Calculated properties

crystal  space group  case  theory  remark  result  measured
AuCu  Pmma  -  LDA  -  electronic density of states near the Fermi level (within about 0.4 eV) 0.319 states/eV per atom  -
YCo2Ge2  I4/mmm  -  r²SCAN, with independent particles  -  thin-film extinction coefficient (k) at λ = 365 nm 1.96; film refractive index at 365 nm 2.61  -
C14H14IN3O2  P-1  -  r²SCAN+rVV10  -  energy above the convex hull 366 meV per atom; crystal binding energy relative to isolated atoms 4.77 eV atom⁻¹; D_calc 1.81 g cm⁻³; formation energy per atom including spin-orbit coupling 0.001 eV atom⁻¹  -
TiW6Re3  P4/mmm  pair: Re W  a learned potential, in random cells that it relaxed and DFT didn't  -  MLIP ordering energy (MLIP-relaxed cells, no DFT relaxation) 72 meV per atom  -
KLuNiO3  Cmcm  -  r²SCAN+U shifted to the HSE06 gap  -  threshold energy for direct absorption of 1 per micrometer 3.46 eV; calculated absorption threshold measured from the band-gap energy 0.04 eV; threshold energy for direct absorption of 10 per micrometer 4.03 eV; 589 nm absorption coefficient due to k-conserving transitions 0.00 per μm; ideal PCE at 0.5 μm absorber thickness (direct transitions only) 1.4 %  -
CaAgSb  Pnma  -  r²SCAN+rVV10  -  volume per atom 24.6 Å^3/atom  volume = 24.75 Å³/atom (diffraction)
NaCu3O2  Ibam  temperature: 300  derived from AMSET without the carriers' screening of phonons (r²SCAN's bands fitted to HSE06's, with spin-orbit coupling), and from the phonons' Boltzmann equation (r²SCAN+U)  -  maximum n-type thermoelectric figure of merit at 900 K (κL scaled from 300 K) 0.56  -
ScInS3  P21/m  +1.5% uniaxial strain along [010]  r²SCAN+D3(BJ)  without LO-TO splitting  highest optical phonon frequency at Γ 386 cm^-1  -
Mg6ZnVO8  P4/mmm  at 600 K  r²SCAN+U  -  a-axis lattice thermal conductivity of a single 100 nm grain 7.0 W/(m·K); b-axis lattice thermal conductivity of a single 100 nm grain 7.0 W/(m·K); lattice thermal conductivity along the c axis within a single 100 nm grain 4.8 W/(m·K)  -
hexagonal V2GaC(0001) on cubic Ge(111)  -  -  r²SCAN+rVV10 with HSE06 band edges  this method failed a lab check: a barrier's change between two metals on one substrate  Schottky barrier Φn 0.65 eV; Schottky barrier Φp 0.02 eV  -
MgSn3O4  I4mm  -  rVV10  -  elastic tensor component C11 165.1 GPa; elastic tensor component C12 0.55 GPa; elastic tensor component C13 11.97 GPa; elastic tensor component C33 27.45 GPa; elastic tensor component C44 4.79 GPa  -
B1 YbTe  -  -  r²SCAN+rVV10  -  Pugh's ratio B/G 1.37; longitudinal sound velocity 3.28 km/s; shear wave velocity 1.99 km/s; mean sound speed 2.20 km/s; characteristic Debye temperature Θ 211 K; κL,min 0.42 W/(m·K)  -
P2/c MgWO4(110) on Fd-3m Gd2Ti2O7(110)  -  -  r²SCAN+rVV10  -  ideal work of separation (W_sep) 1.04 J/m^2; shortest nearest-neighbor distance across the interface 1.79 Å; interface dipole potential step ΔV 1.21 eV  -
K2Sb2SeS3  P1  -  r²SCAN+rVV10  -  average Bader volume of K 21.4 Å³; average Bader volume of Sb 27.8 Å³; average Bader volume of Se 37.4 Å³; average Bader volume of S 33.8 Å³  -
LaAmZr2O7  Imma  -  r2SCAN  -  CBM effective mass 21.00 m₀  -
WMnPt6  P4/mmm  -  r2SCAN  -  ⟨q_Bader⟩(W) 1.45 e; ⟨q_Bader⟩(Mn) 1.09 e; ⟨q_Bader⟩(Pt) -0.42 e  -
RbNa2PuI6  R3  -  r²SCAN+U  -  net magnetic moment μ 0.50 μ_B/atom  -
CsUTaS6  P312  -  r²SCAN+rVV10 shifted to the HSE06 gap  -  long-wavelength limit of the optical refractive index n∞ 2.54; high-frequency dielectric constant ε∞ 6.45; real refractive index (589 nm) 3.20; optical birefringence (λ → ∞) 0.377; birefringence (λ = 589 nm) 0.633; threshold energy for direct absorption of 1 per micrometer 2.09 eV  -
LaAgSn  P-6m2  -  r2SCAN  -  Ag–Sn nearest-neighbor distance 2.78 Å; La–Ag nearest-neighbor distance 3.35 Å; La–Sn nearest-neighbor distance 3.40 Å  -
bixbyite Y2O3  -  zinc incorporated on the yttrium sublattice (ZnY)  r2SCAN  -  metastable trap level Et − Ev (−/2−) 4.80 eV  -
K4BiNp3O12  C2/m  -  r2SCAN  -  net magnetic moment μ 0.00 μ_B/atom  -
Si2C3  Imm2  at 2 GPa  r²SCAN+rVV10  -  maximum first-shell bond length around carbon 1.790 Å; volumetric strain -2.363 %  -
C11H8Br2  P21  -  r²SCAN+rVV10 shifted to the HSE06 gap  -  index of refraction at 28° to the a-axis for a wavelength of 589 nm 1.66; index of refraction along b at a wavelength of 589 nm 1.99; refractive index (589 nm, 18° from c) 2.50  -
ScFe3Rh4  P4/mmm  -  r2SCAN  -  net magnetic moment μ 1.67 μ_B/atom  -
rhombohedral PtCoO2(11-20) deposited on tetragonal Ta3B2(100)  -  -  r²SCAN+rVV10  -  ideal work of separation (W_sep) 5.03 J/m^2; shortest nearest-neighbor distance across the interface 1.95 Å; work function difference (PtCoO2 minus Ta3B2) 1.34 eV  -
C2H20CuLi2N6O22P6  P-1  -  r²SCAN+rVV10  -  24 component of the elastic stiffness tensor in Voigt notation -0.2 GPa; 25 component of the elastic stiffness tensor in Voigt notation 9.5 GPa; 26 component of the elastic stiffness tensor in Voigt notation 3.7 GPa; 34 component of the elastic stiffness tensor in Voigt notation -4.5 GPa; 35 component of the elastic stiffness tensor in Voigt notation 5.9 GPa; 36 component of the elastic stiffness tensor in Voigt notation 4.8 GPa  -
CrSn(BO3)2  P-1  -  r²SCAN+U  -  Pugh's ratio B/G 2.01; longitudinal sound velocity 7.10 km/s; shear wave velocity 3.88 km/s; mean sound speed 4.33 km/s; characteristic Debye temperature Θ 597 K; κL,min 1.8 W/(m·K)  -
orthorhombic WO3  Pbcn  +2.4% uniaxial strain along [001]  r2SCAN  -  volume per atom 13.6 Å^3/atom  unstrained WO3 (P21/c): volume = 13.24 Å³/atom (diffraction)
CsCaCrCl6  P312  -  r²SCAN+U+rVV10  -  net magnetic moment μ 0.33 μ_B/atom  -
Y3AuO  Cmcm  -  r2SCAN  -  44 component of the elastic stiffness tensor in Voigt notation 36.3 GPa; 55 component of the elastic stiffness tensor in Voigt notation 56.1 GPa; 66 component of the elastic stiffness tensor in Voigt notation 48.8 GPa  -
ZnAu2F8  P21/c  -  r2SCAN  -  high-frequency dielectric constant ε∞ 2.85; ionic dielectric constant 2.26; optical refractive index 1.69; double refraction 0.232; reflectance R (hν < Eg) 0.066; αel 14.0 Å³ per formula unit  -
Co3NiAl4  P4/mmm  -  r2SCAN  -  11 component of the elastic stiffness tensor in Voigt notation 290 GPa; 12 component of the elastic stiffness tensor in Voigt notation 128 GPa; 13 component of the elastic stiffness tensor in Voigt notation 123 GPa; 33 component of the elastic stiffness tensor in Voigt notation 278 GPa; 44 component of the elastic stiffness tensor in Voigt notation 152 GPa; 66 component of the elastic stiffness tensor in Voigt notation 151 GPa  -